Simulation summary

Task: estimate the PBEsol result for CoCuSn2 (No. 164).
Answer: bulk modulus 115 GPa

Q: What does r2SCAN give for AuGa2PtSr (No. 129)?
A: The bulk modulus is 93 GPa.

Q: What does r2SCAN give for F3Ir (No. 227)?
A: The bulk modulus is 39 GPa.

Q: What does r²SCAN+rVV10 give for BeTe2Zn (No. 115)?
A: The bulk modulus is 57 GPa.

Task: estimate the r2SCAN result for SrRuO3 (Cmcm).
Answer: bulk modulus 168 GPa
Experimentally, SrRuO3 (Pnma) has a bulk modulus of 171.7 GPa (polycrystal, 97% dense, ultrasonic pulse-echo).

Task: estimate the r2SCAN result for OSc3 (No. 193).
Answer: bulk modulus 86 GPa

Q: What does PBEsol give for AuBaPtZn2 (No. 107)?
A: The bulk modulus is 78 GPa.

Q: What does r2SCAN give for As4Ru (No. 12)?
A: The bulk modulus is 118 GPa.

Q: What does r²SCAN+U give for GeLi2Mn3O6 (No. 157)?
A: The bulk modulus is 86 GPa.

Task: estimate the r2SCAN result for CaScMg2Pd4 (R-3m).
Answer: bulk modulus 77 GPa

Task: estimate the PBEsol result for CdSSe4Zn4 (No. 119).
Answer: bulk modulus 65 GPa

Task: estimate the PET-MAD-S 1.6 (machine-learned potential) result for C3NTi4 (No. 123).
Answer: bulk modulus 253 GPa